First-principles data

LaAgZnAs₂ in P3m1, (112̄0) surface plane, LaAgZnAs₂-terminated, with LaAgZnAs₂ beneath | DFT (r2SCAN) | outer atoms move out from slab middle (Zn) -0.58 Å | outer atoms move out from slab middle (Ag) -0.09 Å | outer atoms move out from slab middle (La) -0.13 Å
SrAg2ZnSn in Imm2 | DFT (r2SCAN) (remark: metallic, and in good metals electrons carry most of the heat) | bulk over shear modulus 3.13 | longitudinal sound speed 3.48 km/s | transverse sound speed 1.65 km/s | mean sound speed 1.85 km/s | Debye temperature 193 K | minimum lattice thermal conductivity 0.46 W/(m K)
potassium 5-azidotetrazolate in P2₁/c | DFT (r2SCAN) | mean phonon frequency (K) 109 cm-1 | mean phonon frequency (C) 940 cm-1 | mean phonon frequency (N) 676 cm-1
La₅Se₆ in C2/m | r²SCAN+rVV10 | interband ε2 (3 eV) 2.0 | interband ε2 (5 eV) 6.9
KGdCdTe₃ in Cmcm | r²SCAN+rVV10 | net magnetic moment 0.00 μB/atom
β-boron trioxide in Cmc2₁ | r²SCAN, Reuss's bound at 300 K | Reuss bulk modulus at 300 K by r2SCAN 168.8 GPa; vs lab value: bulk modulus = 169 GPa (powder, synchrotron X-ray diffraction in a diamond anvil cell)
La₃In₄ in Immm | DFT (r2SCAN) | states at the Fermi level 0.65 per eV per atom
ordered Na₀.₅Li₀.₅TiHF₆ in P1 | DFT (r2SCAN) | volume 12.8 Å³/atom